{"formula": "NbHfC2", "sg": "P-3m1, trigonal", "xc": "LDA", "remark": "doubtful: it includes the strain energy of another functional's geometry", "formation energy from the elements [eV atom⁻¹]": -0.37}
{"formula": "BaGe3Se6", "sg": "P1", "xc": "r2SCAN+rVV10", "ρ_calc [g cm⁻³]": 4.93, "energy above the lowest-energy combination of other phases [meV per atom]": 35, "cohesion energy [eV atom⁻¹]": 3.78}
{"formula": "Zn3Ni2", "sg": "I4/mmm, tetragonal", "xc": "r²SCAN", "ρ_calc [g cm⁻³]": 8.61, "energy above the lowest-energy combination of other phases [meV per atom]": 27, "cohesion energy [eV atom⁻¹]": 2.95, "electronic DOS g(EF) [per eV per atom]": 0.34}
{"formula": "CH3NH3SnI3", "sg": "R3m, rhombohedral", "xc": "r2SCAN with spin-orbit coupling", "VBM spin splitting (r2SCAN) [meV]": 2, "Rashba spin-orbit coupling strength at the top of the valence band in r2SCAN [eV Å]": 0.46, "uniaxial share of the spin texture around the valence band maximum, calculated with r2SCAN [%]": 50, "overall weight of one spin axis in the VB-edge spin texture with the r2SCAN meta-GGA [%]": 50, "spin-orbit split-off energy ΔSO of the conduction band in r2SCAN [eV]": 0.451}
{"formula": "W11Pr4Ra9O48", "sg": "P1, triclinic", "xc": "r²SCAN", "remark": "4f levels left out", "calculated Eg^dir [eV]": 3.73}
{"formula": "Mg2AsI", "sg": "P3m1, trigonal", "xc": "r2SCAN+rVV10", "formation energy from the elements [eV atom⁻¹]": -0.90}
{"formula": "Fe3As", "sg": "Pm-3m", "xc": "r²SCAN", "maximum local moment m_max [μB]": 2.92, "magnetization [T]": 1.97, "unsigned degree of spin polarisation at EF [%]": 20, "ferromagnetic stabilization energy relative to the lowest competing magnetic order [meV per magnetic atom]": 119.7}
{"formula": "OsW2Ti", "sg": "F-43m, cubic", "xc": "GGA-PBE", "atomic volume [Å^3/atom]": 15.5}
{"formula": "LaPt2", "sg": "Fd-3m", "case": "on the lattice of YPt2", "xc": "GGA-PBEsol", "average nearest-neighbor distance ⟨dNN⟩ [Å]": 2.840, "avg. NN distance at the La site (16 neighbors) [Å]": 3.184}
{"formula": "Hg2Nb4O5", "sg": "P4/mmm", "xc": "r2SCAN with the coupling to phonons", "r2SCAN Sommerfeld coefficient [mJ/(mol K²)]": 15.98}
{"formula": "ReW3GeAs5", "sg": "Cm, monoclinic", "case": "(100)-oriented surface", "xc": "RPBE", "energy of hydrogen adsorption with the revised Perdew–Burke–Ernzerhof (RPBE) functional [eV]": -0.45, "energy of sulfur adsorption with the revised Perdew–Burke–Ernzerhof (RPBE) functional [eV]": -1.20, "DFT-RPBE ΔΔE_ads(H − S) [eV]": 0.76}
{"formula": "Mg2BaAs2", "sg": "C2/m, monoclinic", "xc": "GGA-PBEsol", "cell length a [Å]": 7.730, "b-axis lattice constant [Å]": 4.465, "c-axis length [Å]": 7.655, "ρ_calc [g cm⁻³]": 4.221, "average nearest-neighbor distance ⟨dNN⟩ [Å]": 2.822, "mean separation ⟨d⟩ between arsenic and its 4 closest neighbors [Å]": 2.704}
{"formula": "RuNbSi", "sg": "F-43m, cubic", "xc": "GGA-PBEsol", "density of electronic states g(E) within roughly 0.2 eV on either side of the Fermi level [states/eV per atom]": 1.184, "avg. Fermi velocity vF [10⁵ m/s]": 3.208, "polycrystalline shear modulus in the Voigt-Reuss-Hill approximation [GPa]": 54.98, "Young's modulus (Voigt–Reuss–Hill average) [GPa]": 151.0, "c11 [GPa]": 252.8, "c12 [GPa]": 170.6}
{"formula": "trigonal potassium hexafluorogermanate", "xc": "HSE06, on the structure from r2SCAN+rVV10, of the electrons alone, at long wavelengths", "refractive index n (HSE06)": 1.420, "optical birefringence from the HSE06 hybrid functional": 0.011, "measured": "refractive index 1.383 (single crystal, at 589 nm, in the basal plane)"}
{"formula": "Sn2Ga2Sr", "sg": "I4/mmm, tetragonal", "xc": "r²SCAN", "ρ_calc [g cm⁻³]": 5.95, "cohesion energy [eV atom⁻¹]": 3.14, "electronic DOS g(EF) [per eV per atom]": 0.326}
{"formula": "NbSbO4", "sg": "Pna21", "xc": "r2SCAN+rVV10", "calculated energy band gap [eV]": 2.91, "measured": "band gap 3.1 eV (powder, diffuse reflectance)"}
{"formula": "2H-copper scandium oxide", "xc": "r2SCAN+rVV10", "ρ_calc [g cm⁻³]": 4.63, "energy above the lowest-energy combination of other phases [meV per atom]": 21, "cohesion energy [eV atom⁻¹]": 6.13}
{"formula": "Pb3(PF6)F5", "sg": "P1", "xc": "r2SCAN+rVV10", "magnetic moment [μB per atom]": 0.00}
{"formula": "TiAs (titanium arsenide)", "sg": "P63/mmc, hexagonal", "xc": "r²SCAN", "atomic volume [Å^3/atom]": 17.3}
{"formula": "tetragonal stannous fluoride", "xc": "r2SCAN+rVV10, at 0 K, by one route", "spontaneous polarization [μC cm⁻²]": 0.0}
{"formula": "Mo2VP", "sg": "I-42m, tetragonal", "xc": "r²SCAN", "atomic volume [Å^3/atom]": 13.9}
{"formula": "NaAlSiO4", "sg": "Pnma", "xc": "r²SCAN", "ρ_calc [g cm⁻³]": 3.85, "energy above the lowest-energy combination of other phases [meV per atom]": 163, "cohesion energy [eV atom⁻¹]": 5.77, "measured": "NaAlSiO4 (nepheline (hexagonal), P63): density 2.61 g/cm³"}
{"formula": "Ra2IrH4", "sg": "Immm", "xc": "r²SCAN", "magnetic moment [μB per atom]": 0.00}
{"formula": "WTaN2", "sg": "Pmmn, orthorhombic", "xc": "r²SCAN", "formation energy from the elements [eV atom⁻¹]": -0.78}